First-principles data

| Formula | Symmetry | System | Method | Result | measured |
|---|---|---|---|---|---|
| hexagonal BaCuAs | #187 | - | GGA-PBEsol | lowest optical phonon at the zone centre (negative if imaginary) 99.99 cm⁻¹; mean linear thermal expansion coefficient at 300 K 14.66 10⁻⁶/K; thermal expansion coefficient across the c axis at 300 K 12.30 10⁻⁶/K; thermal expansion coefficient along the c axis at 300 K 19.38 10⁻⁶/K; mean Grüneisen parameter at 300 K 1.546; heat capacity at constant pressure at 300 K 73.98 J/(mol K) | - |
| orthorhombic InAlPAs | #25 | - | r²SCAN | lowest optical phonon at the zone centre (negative if imaginary) 85.42 cm⁻¹; mean linear thermal expansion coefficient at 300 K 4.416 10⁻⁶/K; mean Grüneisen parameter at 300 K 0.631; heat capacity at constant pressure at 300 K 89.28 J/(mol K); entropy at 298.15 K 116.40 J/(mol K) | - |
| tetragonal Pt2MgGa | #123 | - | PET-OMAD-S (machine-learned potential) | lowest optical phonon at the zone centre (negative if imaginary) 64.38 cm⁻¹; mean linear thermal expansion coefficient at 300 K 12.92 10⁻⁶/K; mean Grüneisen parameter at 300 K 2.196; heat capacity at constant pressure at 300 K 96.88 J/(mol K); entropy at 298.15 K 145.68 J/(mol K) | - |
| trigonal ScNi2P2 | #164 | - | GGA-PBEsol | lowest optical phonon at the zone centre (negative if imaginary) 145.9 cm⁻¹; mean linear thermal expansion coefficient at 300 K 10.10 10⁻⁶/K; mean Grüneisen parameter at 300 K 1.647; heat capacity at constant pressure at 300 K 113.50 J/(mol K); entropy at 298.15 K 126.00 J/(mol K) | - |
| tetragonal BaAgSeF | #129 | - | GGA-PBEsol | lowest optical phonon at the zone centre (negative if imaginary) 54.87 cm⁻¹; mean linear thermal expansion coefficient at 300 K 20.69 10⁻⁶/K; mean Grüneisen parameter at 300 K 1.850; heat capacity at constant pressure at 300 K 99.16 J/(mol K); entropy at 298.15 K 163.64 J/(mol K) | - |
| orthorhombic Ru2RhAg | #47 | - | PET-OMAD-S (machine-learned potential) | lowest optical phonon at the zone centre (negative if imaginary) 117.2 cm⁻¹; mean linear thermal expansion coefficient at 300 K 8.333 10⁻⁶/K; mean Grüneisen parameter at 300 K 1.788; heat capacity at constant pressure at 300 K 95.68 J/(mol K); entropy at 298.15 K 130.36 J/(mol K) | - |
| WMo | Cmmm | - | r²SCAN | lowest optical phonon at the zone centre (negative if imaginary) 142.6 cm⁻¹; mean linear thermal expansion coefficient at 300 K 4.664 10⁻⁶/K; mean Grüneisen parameter at 300 K 1.669; heat capacity at constant pressure at 300 K 47.74 J/(mol K); entropy at 298.15 K 60.90 J/(mol K) | - |
| cubic PtIrSi | #216 | - | r²SCAN | lowest optical phonon at the zone centre (negative if imaginary) 189.2 cm⁻¹; mean linear thermal expansion coefficient at 300 K 6.321 10⁻⁶/K; mean Grüneisen parameter at 300 K 1.962; heat capacity at constant pressure at 300 K 68.61 J/(mol K); entropy at 298.15 K 88.20 J/(mol K) | - |
| PtS | P42/mmc | - | r²SCAN | lowest optical phonon at the zone centre (negative if imaginary) 108.0 cm⁻¹; mean linear thermal expansion coefficient at 300 K 4.003 10⁻⁶/K; thermal expansion coefficient across the c axis at 300 K 3.423 10⁻⁶/K; thermal expansion coefficient along the c axis at 300 K 5.165 10⁻⁶/K; mean Grüneisen parameter at 300 K 0.851; heat capacity at constant pressure at 300 K 43.32 J/(mol K) | heat capacity = 43.4 J/(mol K) (cooperite (B17), 298 K) |
| cubic MgAgIn | #216 | - | GGA-PBEsol | lowest optical phonon at the zone centre (negative if imaginary) 134.1 cm⁻¹; mean linear thermal expansion coefficient at 300 K 17.09 10⁻⁶/K; mean Grüneisen parameter at 300 K 1.686; heat capacity at constant pressure at 300 K 74.82 J/(mol K); entropy at 298.15 K 121.11 J/(mol K) | - |
| orthorhombic SnSi7 | #25 | - | GGA-PBEsol | lowest optical phonon at the zone centre (negative if imaginary) 74.64 cm⁻¹; mean linear thermal expansion coefficient at 300 K 2.774 10⁻⁶/K; mean Grüneisen parameter at 300 K 0.441; heat capacity at constant pressure at 300 K 165.44 J/(mol K); entropy at 298.15 K 180.72 J/(mol K) | - |
| ScPtBi | F-43m | - | PET-OMAD-S (machine-learned potential) | lowest optical phonon at the zone centre (negative if imaginary) 133.5 cm⁻¹; mean linear thermal expansion coefficient at 300 K 10.44 10⁻⁶/K; mean Grüneisen parameter at 300 K 1.836; heat capacity at constant pressure at 300 K 72.99 J/(mol K); entropy at 298.15 K 115.47 J/(mol K) | - |
| tetragonal magnesium tin nitride (MgSnN2) | #122 | - | r²SCAN | lowest optical phonon at the zone centre (negative if imaginary) 168.8 cm⁻¹; mean linear thermal expansion coefficient at 300 K 4.171 10⁻⁶/K; mean Grüneisen parameter at 300 K 0.781; heat capacity at constant pressure at 300 K 73.00 J/(mol K); entropy at 298.15 K 68.60 J/(mol K) | - |
| hexagonal CaAgP | #194 | - | PET-OMAD-S (machine-learned potential) | lowest optical phonon at the zone centre (negative if imaginary) 32.07 cm⁻¹; mean linear thermal expansion coefficient at 300 K 21.97 10⁻⁶/K; thermal expansion coefficient across the c axis at 300 K 2.692 10⁻⁶/K; thermal expansion coefficient along the c axis at 300 K 60.53 10⁻⁶/K; mean Grüneisen parameter at 300 K 2.013; heat capacity at constant pressure at 300 K 73.05 J/(mol K) | - |
| anti-CdI2-type dititanium oxide (Ti2O) | #164 | - | GGA-PBEsol | lowest optical phonon at the zone centre (negative if imaginary) 163.3 cm⁻¹; mean linear thermal expansion coefficient at 300 K 7.589 10⁻⁶/K; thermal expansion coefficient across the c axis at 300 K 6.896 10⁻⁶/K; thermal expansion coefficient along the c axis at 300 K 8.973 10⁻⁶/K; mean Grüneisen parameter at 300 K 1.541; heat capacity at constant pressure at 300 K 63.12 J/(mol K) | - |
| orthorhombic gallium tantalate (GaTaO4) | #65 | - | r²SCAN | lowest optical phonon at the zone centre (negative if imaginary) 94.90 cm⁻¹; mean linear thermal expansion coefficient at 300 K 5.241 10⁻⁶/K; mean Grüneisen parameter at 300 K 1.165; heat capacity at constant pressure at 300 K 112.02 J/(mol K); entropy at 298.15 K 109.62 J/(mol K) | - |
| tetragonal In4PAs2Sb | #111 | - | GGA-PBEsol | lowest optical phonon at the zone centre (negative if imaginary) 45.70 cm⁻¹; mean linear thermal expansion coefficient at 300 K 4.427 10⁻⁶/K; mean Grüneisen parameter at 300 K 0.528; heat capacity at constant pressure at 300 K 189.68 J/(mol K); entropy at 298.15 K 314.16 J/(mol K) | - |
| tetragonal PtCu2Al | #123 | - | PET-OMAD-S (machine-learned potential) | lowest optical phonon at the zone centre (negative if imaginary) 127.5 cm⁻¹; mean linear thermal expansion coefficient at 300 K 11.96 10⁻⁶/K; mean Grüneisen parameter at 300 K 2.053; heat capacity at constant pressure at 300 K 95.32 J/(mol K); entropy at 298.15 K 129.80 J/(mol K) | - |
| Ti3AlC | Pm-3m | - | PET-OMAD-S (machine-learned potential) | lowest optical phonon at the zone centre (negative if imaginary) 248.1 cm⁻¹; mean linear thermal expansion coefficient at 300 K 5.903 10⁻⁶/K; mean Grüneisen parameter at 300 K 1.111; heat capacity at constant pressure at 300 K 101.85 J/(mol K); entropy at 298.15 K 104.05 J/(mol K) | - |
| IrCo3Si4 | R3 | - | PET-OMAD-S (machine-learned potential) | lowest optical phonon at the zone centre (negative if imaginary) 134.3 cm⁻¹; mean linear thermal expansion coefficient at 300 K 9.065 10⁻⁶/K; thermal expansion coefficient across the c axis at 300 K 9.405 10⁻⁶/K; thermal expansion coefficient along the c axis at 300 K 8.387 10⁻⁶/K; mean Grüneisen parameter at 300 K 1.992; heat capacity at constant pressure at 300 K 175.84 J/(mol K) | - |
| α-cadmium sulfate (CdSO4) | - | at p = 2 GPa | PET-OMAD-S (machine-learned potential) | lowest optical phonon at the zone centre (negative if imaginary) 62.50 cm⁻¹; mean linear thermal expansion coefficient at 300 K 8.083 10⁻⁶/K; mean Grüneisen parameter at 300 K 0.750; heat capacity at constant pressure at 300 K 102.18 J/(mol K); entropy at 298.15 K 125.40 J/(mol K) | CdSO4 (Pmn21) at ambient pressure: heat capacity = 99.6 J/(mol K) (298.15 K, calorimetry); CdSO4 (orthorhombic, Pmn21) at ambient pressure: standard entropy = 123 J/(mol K) (298 K) |
| orthorhombic cadmium diphosphide (CdP2) | - | - | PET-OMAD-S (machine-learned potential) | lowest optical phonon at the zone centre (negative if imaginary) 55.42 cm⁻¹; mean linear thermal expansion coefficient at 300 K 6.941 10⁻⁶/K; mean Grüneisen parameter at 300 K 0.804; heat capacity at constant pressure at 300 K 66.18 J/(mol K); entropy at 298.15 K 89.16 J/(mol K) | CdP2 (P43212): heat capacity = 68.19 J/(mol K) (300 K) |
| YAu2Si2 | I4/mmm | - | r²SCAN | lowest optical phonon at the zone centre (negative if imaginary) 44.38 cm⁻¹; mean linear thermal expansion coefficient at 300 K 13.91 10⁻⁶/K; mean Grüneisen parameter at 300 K 2.509; heat capacity at constant pressure at 300 K 120.05 J/(mol K); entropy at 298.15 K 187.80 J/(mol K) | - |
| orthorhombic Sc5YN6 | #47 | - | GGA-PBEsol | lowest optical phonon at the zone centre (negative if imaginary) 128.3 cm⁻¹; mean linear thermal expansion coefficient at 300 K 8.379 10⁻⁶/K; mean Grüneisen parameter at 300 K 1.866; heat capacity at constant pressure at 300 K 235.4 J/(mol K); entropy at 298.15 K 200.5 J/(mol K) | - |
| rhombohedral BiGaO3 | #161 | - | PET-OMAD-S (machine-learned potential) | lowest optical phonon at the zone centre (negative if imaginary) 84.73 cm⁻¹; mean linear thermal expansion coefficient at 300 K 10.23 10⁻⁶/K; mean Grüneisen parameter at 300 K 1.242; heat capacity at constant pressure at 300 K 104.20 J/(mol K); entropy at 298.15 K 119.65 J/(mol K) | - |
| orthorhombic Zr2TiHfO8 | #44 | - | GGA-PBEsol | lowest optical phonon at the zone centre (negative if imaginary) 52.72 cm⁻¹; mean linear thermal expansion coefficient at 300 K 4.966 10⁻⁶/K; mean Grüneisen parameter at 300 K 1.192; heat capacity at constant pressure at 300 K 232.4 J/(mol K); entropy at 298.15 K 231.5 J/(mol K) | - |
| tetragonal AlB4P4Sb | #82 | - | GGA-PBEsol | lowest optical phonon at the zone centre (negative if imaginary) 187.1 cm⁻¹; mean electronic relative permittivity 10.91; mean linear thermal expansion coefficient at 300 K 3.297 10⁻⁶/K; mean Grüneisen parameter at 300 K 0.661; heat capacity at constant pressure at 300 K 171.5 J/(mol K); entropy at 298.15 K 145.6 J/(mol K) | - |
| orthorhombic magnesium molybdate (MgMoO4) | #63 | - | r²SCAN | lowest optical phonon at the zone centre (negative if imaginary) 113.6 cm⁻¹; mean linear thermal expansion coefficient at 300 K 10.36 10⁻⁶/K; mean Grüneisen parameter at 300 K 0.837; heat capacity at constant pressure at 300 K 109.80 J/(mol K); entropy at 298.15 K 108.30 J/(mol K) | MgMoO4 (C2/m): heat capacity = 26.57 cal/(mol K) (298 K), standard entropy = 118.8 J/(mol K) (298 K) |
| Ag2AlBSe4 | I-4 | - | r²SCAN | lowest optical phonon at the zone centre (negative if imaginary) 24.87 cm⁻¹; mean linear thermal expansion coefficient at 300 K 7.386 10⁻⁶/K; mean Grüneisen parameter at 300 K 0.894; heat capacity at constant pressure at 300 K 179.84 J/(mol K); entropy at 298.15 K 280.64 J/(mol K) | - |
| AlSiCN | P3m1 | - | r²SCAN | lowest optical phonon at the zone centre (negative if imaginary) 258.3 cm⁻¹; mean linear thermal expansion coefficient at 300 K 2.598 10⁻⁶/K; thermal expansion coefficient across the c axis at 300 K 2.677 10⁻⁶/K; thermal expansion coefficient along the c axis at 300 K 2.440 10⁻⁶/K; mean Grüneisen parameter at 300 K 0.749; heat capacity at constant pressure at 300 K 56.64 J/(mol K) | - |
| chalcopyrite magnesium germanium phosphide (MgGeP2) | - | - | PET-OMAD-S (machine-learned potential) | lowest optical phonon at the zone centre (negative if imaginary) 96.75 cm⁻¹; mean linear thermal expansion coefficient at 300 K 3.950 10⁻⁶/K; mean Grüneisen parameter at 300 K 0.478; heat capacity at constant pressure at 300 K 87.52 J/(mol K); entropy at 298.15 K 105.96 J/(mol K) | - |
| monoclinic Rb2Te5 | #12 | - | GGA-PBEsol | lowest optical phonon at the zone centre (negative if imaginary) 42.21 cm⁻¹; mean linear thermal expansion coefficient at 300 K 26.51 10⁻⁶/K; mean Grüneisen parameter at 300 K 1.371; heat capacity at constant pressure at 300 K 178.01 J/(mol K); entropy at 298.15 K 368.34 J/(mol K) | - |